Calculated properties

Li2UPuBr8 in P2/m | HSE | calculated smallest valence-to-conduction band separation at the same k-point: 1.68 eV
Hg3Sb2Br2 in P-1 | HSE | calculated smallest valence-to-conduction band separation at the same k-point: 1.25 eV | calculated Eg (with SOC): 0.42 eV | calculated smallest same-k valence-to-conduction gap with SOC: 1.24 eV
YbIr4Ge2P10 in C2/m | HSE | calculated smallest valence-to-conduction band separation at the same k-point: 0.31 eV
Ag3ScF7 in Cm | HSE | calculated smallest valence-to-conduction band separation at the same k-point: 0.20 eV
HgCoPuO6 in P-31c | r²SCAN+U | calculated smallest valence-to-conduction band separation at the same k-point: 0.90 eV | calculated Eg (with SOC): 0.59 eV
HgIn4P4S in R3m | GW (G0W0@r²SCAN) | calculated smallest valence-to-conduction band separation at the same k-point: 1.18 eV | quasiparticle weight at the valence band maximum: 0.75 | quasiparticle residue at the bottom of the conduction band: 0.77 | calculated Eg (with SOC): 1.15 eV | calculated smallest same-k valence-to-conduction gap with SOC: 1.15 eV
K2Ag2SnSe4 in P2/c | r²SCAN+rVV10 | calculated smallest valence-to-conduction band separation at the same k-point: 1.27 eV | calculated Eg (with SOC): 1.23 eV; vs measured: K2Ag2SnSe4 (monoclinic): band gap 1.8 eV (single crystal)
Cs3Ca2PbF9 in P-3m1 | HSE | calculated smallest valence-to-conduction band separation at the same k-point: 6.73 eV | calculated Eg (with SOC): 5.84 eV | calculated smallest same-k valence-to-conduction gap with SOC: 5.92 eV
Na6FeS4 in P63mc | HSE | calculated smallest valence-to-conduction band separation at the same k-point: 2.43 eV
Fr2NaMoBr6 in Fm-3m | HSE | calculated smallest valence-to-conduction band separation at the same k-point: 3.09 eV
Ba3Y4O9 in R32 | GW (G0W0@r²SCAN) | calculated smallest valence-to-conduction band separation at the same k-point: 5.23 eV | quasiparticle weight at the valence band maximum: 0.76 | quasiparticle residue at the bottom of the conduction band: 0.84 | calculated Eg (with SOC): 5.23 eV | calculated smallest same-k valence-to-conduction gap with SOC: 5.23 eV; vs measured: Ba3Y4O9 (R3): band gap 5.59 eV (powder, diffuse reflectance)
NaBaTbWO6 in F-43m | r²SCAN (remark: 4f levels left out) | calculated smallest valence-to-conduction band separation at the same k-point: 2.96 eV | calculated Eg (with SOC): 2.90 eV | calculated smallest same-k valence-to-conduction gap with SOC: 2.91 eV
BaLaAgTe3 in Pnma | HSE | calculated smallest valence-to-conduction band separation at the same k-point: 1.57 eV
CaAg4Cl6 in Cm | HSE | calculated smallest valence-to-conduction band separation at the same k-point: 3.17 eV | calculated Eg (with SOC): 3.13 eV
Rb17Fe5O16 in Cm | r²SCAN+U | calculated smallest valence-to-conduction band separation at the same k-point: 2.29 eV
Zr6O11 in Pmm2 | HSE | calculated smallest valence-to-conduction band separation at the same k-point: 1.67 eV | calculated Eg (with SOC): 1.15 eV
Bi2MgO4 in C2/m | HSE | calculated smallest valence-to-conduction band separation at the same k-point: 3.74 eV | calculated Eg (with SOC): 3.15 eV | calculated smallest same-k valence-to-conduction gap with SOC: 3.66 eV
CdGa2Cl8 in C2/m | HSE | calculated smallest valence-to-conduction band separation at the same k-point: 5.18 eV | calculated Eg (with SOC): 5.17 eV
In2GeTe6 in C2/c | HSE | calculated smallest valence-to-conduction band separation at the same k-point: 1.38 eV | calculated Eg (with SOC): 1.25 eV | calculated smallest same-k valence-to-conduction gap with SOC: 1.29 eV
KTiTaO5 in Pnma | HSE | calculated smallest valence-to-conduction band separation at the same k-point: 4.91 eV | density: 5.09 g cm⁻³ | decomposition energy (negative if stable): 5 meV/atom
rhombohedral B4C, on the r2SCAN structure | B3LYP | calculated smallest valence-to-conduction band separation at the same k-point: 3.03 eV; vs measured: band gap 2.09 eV (optical measurements)
rocksalt NaCl | HSE | calculated smallest valence-to-conduction band separation at the same k-point: 6.65 eV; vs measured: band gap 8.5 eV
Cu3Sn2Ta2O12 in Pn-3 | r²SCAN+U | calculated smallest valence-to-conduction band separation at the same k-point: 2.37 eV
CaMg2NpO6 in R3 | r²SCAN+U | calculated smallest valence-to-conduction band separation at the same k-point: 2.97 eV | calculated Eg (with SOC): 2.59 eV
BaCd2F6 in P-31m | HSE | calculated smallest valence-to-conduction band separation at the same k-point: 6.42 eV | calculated Eg (with SOC): 6.22 eV
RbI2Br in Cm | HSE | calculated smallest valence-to-conduction band separation at the same k-point: 2.87 eV | calculated Eg (with SOC): 2.18 eV | calculated smallest same-k valence-to-conduction gap with SOC: 2.63 eV
GaAl(BO3)2 in R-3 | HSE | calculated smallest valence-to-conduction band separation at the same k-point: 7.06 eV | calculated Eg (with SOC): 7.05 eV
K3AuTe in Pnma | HSE | calculated smallest valence-to-conduction band separation at the same k-point: 2.44 eV | calculated Eg (with SOC): 2.22 eV
CoAlOsO6 in P-31c | HSE | calculated smallest valence-to-conduction band separation at the same k-point: 0.35 eV
orthorhombic BaGe2 | HSE | calculated smallest valence-to-conduction band separation at the same k-point: 1.07 eV; vs measured: band gap 1.0 eV (orthorhombic)
HfZrNi2Sn2 in Pm | r²SCAN | calculated smallest valence-to-conduction band separation at the same k-point: 0.56 eV | calculated Eg (with SOC): 0.53 eV
NaPH2 in C2/c | r²SCAN | calculated smallest valence-to-conduction band separation at the same k-point: 2.77 eV